First-principles data

PBEsol predicts that SnZn3Te4 (space group P-43m) has a volume per atom of 31.7 Å3/atom. r²SCAN predicts that La2Ga4Al3 (space group Cmce, #64) has a volume per atom of 20.8 Å3/atom. PBEsol predicts that HfSi3O8 (space group C2/m, #12) has a volume per atom of 8.9 Å3/atom. r2SCAN+rVV10 gives Ba5Ag6C32 (space group P-3m1, #164) a volume per atom of 14.6 Å3/atom. r²SCAN gives Y3Mg3IrCuAg (space group P-6) a volume per atom of 21.9 Å3/atom. PBEsol gives K4Pt2Te3Se (space group Cm, #8) a volume per atom of 30.5 Å3/atom. r2SCAN+D3(BJ) predicts that AgCuSn (space group P-6m2) has a volume per atom of 17.9 Å3/atom. r²SCAN gives Fe6InGaB (space group P-6, #174) (FM state) a volume per atom of 12.5 Å3/atom. r2SCAN+rVV10 predicts that C12H10ClIN2 (space group P-1) has a volume per atom of 11.4 Å3/atom. HISS+SOC gives Bi3AsS3 (space group P21/m) (remark: doubtful: it relaxed to a cell whose proportions differ from the given one's by over 8%) a volume per atom of 28.8 Å3/atom. HSE06 gives Cd3Hg2Zn3S8 (space group P3m1, #156) a volume per atom of 23.5 Å3/atom. PBE gives brannerite-type MgV2O6 (space group C2/m) (remark: it relaxed far from the starting structure) a volume per atom of 13.7 Å3/atom. When MgV2O6 (C2/m) is measured, the volume is 11.28 Å³/atom (diffraction).